the calcite-type manganese carbonate (10-11) surface (outermost layer half a layer of MnO2, subsurface CO, from the bulk band edges) was studied in r2SCAN+U, where its surface ionization energy equals 6.0 eV.
tetragonal Be4TeSe3 (#121) (bands: hse06, direction: fastest, kelvin: 300, field: 100, length: 50) was studied in ensemble Monte Carlo (on r2SCAN's valleys corrected by HSE06), where its μe along the field (Monte Carlo) equals 690 cm2/V·s.
Within an estimate of Ce³⁺'s light (PBEsol ΔSCF and a learned potential's force constants), monoclinic Al3LaCaO7 (#4) is found to have an estimated ΔE_Stokes(Ce³⁺) of 0.27 eV and an est. emission FWHM per band (Ce³⁺ doublet, 300 K) of 218 meV.
Within r²SCAN, tetragonal GaFeZr4 (#124) is found to have a free-carrier plasma frequency of 2.71 eV, a r.m.s. Fermi speed of 2.66 ×10⁵ m/s, a product of electrical resistivity ρ and carrier mean free path λ of 19.6 ×10⁻¹⁶ Ω m², a minimum plasma energy ħω_p of 2.29 eV, a plasma frequency along the direction where it is highest of 3.40 eV and a ρ0λ along the best axis of 13.7 ×10⁻¹⁶ Ω m².
tetragonal Mo2SrBaO6 (#139) was studied in r²SCAN, where its antiferromagnetic ordering temperature equals 607 K, its MFA critical temperature Tc equals 797 K, its TCW equals -529 K, its spin-wave bandwidth equals 332 meV, its spin-wave velocity vsw (maximum) equals 120 km/s and its slowest magnon speed equals 56 km/s.
Within r2SCAN+rVV10, monoclinic AuSbS3 (#14) is found to have an energy above the hull (EAH) of 88 meV per atom, an E_coh of 3.28 eV per atom, a ρ_calc of 5.30 g/cm³ and a ΔHf (incl. SOC) of -0.113 eV per atom.
Within DFT-LDA, an In_{Ge} center in orthorhombic ZnCu2GeS2Te2 (#42) (sublattice concentration 1/4) is found to have a N(E) within ~0.4 eV of EF of 0.202 states/eV per atom.
Within r²SCAN, orthorhombic RaB4S7 (#31) is found to have a ⟨q_Bader⟩(Ra) of 1.58 e, a ⟨q_Bader⟩(B) of 1.60 e and a ⟨q_Bader⟩(S) of -1.14 e.
Within HSE12, A15 V3Ge (Pm-3n) is found to have a theoretical Eg of 0.0 eV. As measured, V3Ge (Pm-3n) has a band gap of 0 eV (a metal, no gap).
Within HSE, rhombohedral ReDy6O12 (#148) (remark: 4f levels left out) is found to have a theoretical Eg of 1.6 eV.
cubic AgLiO (#216) was studied in HSE, where its theoretical lowest direct band-gap energy E_dir equals 0.176 eV.
tetragonal AlInSr2 (#123) was studied in r²SCAN, where its formation enthalpy equals -0.3 eV per atom.
cubic GaHf4Se8 (#216) was studied in HSE12, where its theoretical Eg equals 0.0 eV.
VSn2S3Se3 (R3) (+2.4% biaxial strain in the (0001) plane) was studied in rVV10, where its lowest zone-centre optic mode frequency (negative when imaginary) equals 51.39 cm^-1.
the tetragonal Hf4GeSi (100) surface (#97) (d_slab = 6.5 Å) was studied in r²SCAN, where its mean nearest-neighbor separation equals 2.686 Å, its slab thickness d between the centres of the outermost atoms equals 4.957 Å and its minimum nearest-neighbour distance equals 2.616 Å.
tetragonal Ir4RhMo5 (#123) was studied in r²SCAN, where its volume per atom equals 15 Å³/atom.